First-principles data

Formula & Space group & System & Theory & Remark & Result & lab value \\
\hline
white tin (Sn) & - & +2.4% biaxial strain in the (001) plane & PET-OMAD-S (machine-learned potential) & - & lowest optical phonon at the zone centre (negative if imaginary) 37.45 cm⁻¹ & - \\
Mo$_{3}$Pt & P2$_{1}$/m, monoclinic & - & r2SCAN meta-GGA & - & density 12.94 g/cm³; cohesive energy 5.74 eV/atom; states at Fermi level 0.622 per eV per atom & - \\
ZnGeBr$_{6}$ & R3, rhombohedral & isolated sheet, 1 layer & PBEsol+D3 & - & cleavage energy 0.27 J/m² & - \\
MgAlTe2Br & P3m1 & - & HSE06 hybrid DFT & - & calculated band gap 1.93 eV & - \\
BeMnO2 & Pna21 & - & HSE06 hybrid DFT & - & magnetic moment 0.00 μB per atom & - \\
BaSrCuHgO4 & P4mm & - & r2SCAN meta-GGA & - & volume 17.4 Å³ per atom & - \\
zinc-blende CdTe & F-43m & - & r2SCAN meta-GGA & - & volume 35.3 Å³ per atom & volume 34.01 Å³/atom (diffraction) \\
Cu$_{4}$TiS$_{4}$ & I-42m, tetragonal & - & HSE06 hybrid DFT & - & magnetic moment 0.00 μB per atom & - \\
CsLaSi4 & Pmmm & - & PET-OMat-S (machine-learned potential) & - & formation energy -0.23 eV per atom & - \\
Na$_{2}$OsTaO$_{6}$ & P2$_{1}$/c, monoclinic & - & r2SCAN meta-GGA & - & density 7.49 g/cm³; energy above competing phases 2 meV/atom; cohesive energy 5.69 eV/atom & - \\
PtSe$_{2}$ & - & neutral Se vacancy in a sheet, 36-atom cell, Pt-rich & revPBE & doubtful: it includes the strain energy of another functional's geometry & formation energy 1.28 eV & - \\
InGa$_{4}$As$_{4}$Sb(11-20) & R3m, rhombohedral & 6.2 Å film & r2SCAN meta-GGA & - & calculated smallest direct gap 0.620 eV & - \\